First-principles data

| compound | space group | case | theory | remark | calculated band gap E_g [eV] | measured |
|---|---|---|---|---|---|---|
| ordered PbSnSeS₀.₅Te₀.₅ | Cm, no. 8 | +1% biaxial strain in the (001) plane | HSE06 | - | 0.55 | - |
| Ti₃NbHfC₅ | I4mm, no. 107 | (1 1 0)-oriented surface, 6.6 Å film | HSE06 | - | 0.00 | - |
| AgGaSe2 | Pna21 | - | r2SCANh | - | 1.52 | AgGaSe2 (Pna21): band gap = 1.83 eV (nanostructure, UV-vis absorption edge extrapolation) |
| FeCr₃P₆O₂₄ | P1, no. 1 | - | HSE06 | - | 0.27 | - |
| C₁₆H₁₂N₂NiO₅ | P-1, no. 2 | - | r2SCAN+rVV10 | - | 2.03 | - |
| Ca3CdSe4 | P4/mmm | - | HSE06 | - | 1.86 | - |
| CdSrRb₂Br₆ | P2₁/c, no. 14 | - | r2SCAN+rVV10 | - | 4.06 | - |
| ordered Zr₂Al₀.₅In₀.₅ | Pmma, no. 51 | - | HSE12s | - | 0.00 | - |
| Sn₂Li₂Se₃ | C2/c, no. 15 | - | G0W0 with spin-orbit coupling | - | 1.16 | - |
| tetragonal TiCaO₃ perovskite | - | -1.5% uniaxial strain along [110] | PBEsol | - | 2.33 | unstrained TiCaO3 (perovskite, Pnma): band gap = 3.5 eV (approximate) |
| WPO₅ | P2₁2₁2₁, no. 19 | - | HSE06 | - | 0.63 | - |
| CsIO₃ | R3m, no. 160 | - | DD-r2SCANH | - | 5.69 | band gap = 4.2 eV (powder) |
| Re3IBr8 | Cm | - | r2SCAN+rVV10 | - | 0.95 | - |
| Au₂CaGeS₄ | I222, no. 23 | - | LDA | doubtful: it relaxed to a cell whose proportions differ from the given one's by over 8% | 0.31 | - |
| arsenopyrite-type RuSbS | - | - | GW (G0W0 from r2SCAN) | - | 1.33 | - |
| MgPt4PdSb | P4/mmm | - | HSE06 | - | 0.00 | - |